DFT results

crystal  symmetry  system  method  remark  calculated smallest direct gap [eV]  lab value
tetragonal ordered Hf0.5Ti0.5O2  I-4m2, #119  -  PBEsol0  -  4.780  -
layered α-LiAlO2  -  at 1.5 GPa  GW (G0W0@PBE)  -  9.453  -
C  Fd-3m  +1% biaxial strain in the (111) plane  r2SCAN+D3(BJ)  -  5.694  unstrained C (diamond, Fd-3m): smallest direct gap 7.3 eV
cubic TiRhSb  F-43m, #216  using the TiCoSb cell parameters  optB88-vdW  -  1.856  -
tetragonal perovskite PbTiO3  -  at 5 GPa  GW (G0W0@PBEsol)  -  3.540  -
B1 PbSe  -  +4.5% strain applied along the [001] axis  HSE06@PBE  -  0.617  unstrained PbSe (rocksalt, Fm-3m): smallest direct gap 0.29 eV (300 K)
trigonal PbAg2S2  P-3m1, #164  using the BaAg2S2 cell parameters  HSE  doubtful: the step to a band edge, which was taken from another method's bands, may not hold here  1.112  -
monoclinic Li4InVO6  Cm, #8  -  PBE0  -  4.851  -
tetragonal Sn2ZrTiO6  P4/mmm, #123  -  PBE0  -  2.904  -
BeZnSnGeP4  I-4  (100) surface, 13.5 Å film  GGA-PBEsol  -  0.232  -
GaP  -  -  GW (G0W0@PBE)  -  2.760  smallest direct gap 2.88 eV
rhombohedral RbScS2  R-3m, #166  -  HSE  -  3.760  -
monoclinic In4Ga4P5As3  Cm, #8  +1.6% axial strain along [010] at fixed cross-section  GGA-PBE  -  0.150  -
orthorhombic BaCaHf2O6  Pmm2, #25  -  HSEsol  -  5.413  -
cubic Cs2PbCl6  Fm-3m, #225  (001) biaxial strain, ε = -2.4%  HSE  -  2.379  -
tetragonal WO3  P4/nmm, #129  -  GGA-PBE  -  0.651  WO3 (P21/c): smallest direct gap 3.5 eV (direct optical gap, photoelectrochemical)
monoclinic Bi4PO4Cl  C2/m, #12  (001) biaxial strain, ε = -1%  HSE06@PBE  -  0.932  -
Li2O  Fm-3m  -3% biaxial strain in the (001) plane  PBE+D3  -  5.862  -
trigonal PbTa2O6  P-31m, #162  -  DFT-LDA  -  3.018  -
hexagonal ordered Si0.5Ge0.5  P-6m2, #187  (0001) plane strained biaxially by +3.6%, remaining dimensions unchanged  PBE0  -  1.247  -
rhombohedral ordered In0.5Ga0.5N  R3m, #160  +3% strain applied along the [0001] axis  GGA-PBE  doubtful: the gap is so narrow that the bands may be crossed or inverted  0.073  In0.5Ga0.5N (alloy, wurtzite, P63mc): band gap 1.75 eV (film, 295 K, optical absorption)
wurtzite BN  -  -  GGA-PBEsol  -  8.263  BN (hexagonal layered, P63/mmc): smallest direct gap 6.36 eV (film, 300 K, photocurrent excitation spectroscopy)
AlN  -  -  PBEsol0  -  6.219  band gap 6.2 eV (2H, 300 K)
trigonal Sn2PbSeTe2  P3m1, #156  -  r²SCAN  -  0.361  -
YSc2InN4  Cmmm  -  MS2  -  1.108  -
matlockite-type BiOI  -  freestanding sheet, 3 layers thick  HSE06@PBE  -  2.673  bulk BiOI (P4/nmm): smallest direct gap 1.94 eV (298 K, optical absorption)
rhombohedral ordered Ge0.75Si0.25O2  R-3, #148  (0001) biaxial strain, ε = +2.4%  GW (G0W0@PBEsol)  -  2.627  -
Ga6Al2NP7  Pm  +0.8% biaxial strain in the (100) plane  HSE06@PBE  -  1.451  -
t-ZrO2  -  (001) biaxial strain, ε = +2%  r²SCAN  -  4.332  ZrO2 (tetragonal, P42/nmc): smallest direct gap 5.87 eV (film, nanostructure, 5 nm layers in Al2O3 nanolaminate, Al2O3 absorption subtracted, optical transmission and reflection)
β-Li3Sb  -  -  PBE0@PBE  -  3.796  Li3Sb (Fm-3m): smallest direct gap 3.1 eV (film, optical)
wurtzite BP  -  (11-20) biaxial strain, ε = -3.6%  WC  doubtful: the gap is so narrow that the bands may be crossed or inverted  2.179  BP (F-43m): smallest direct gap 4.25 eV (film, photo- and electroreflectance)
2H-LiNbS2  P6_3/mmc, #194  at 6 GPa  GW (G0W0@PBE)  -  2.058  -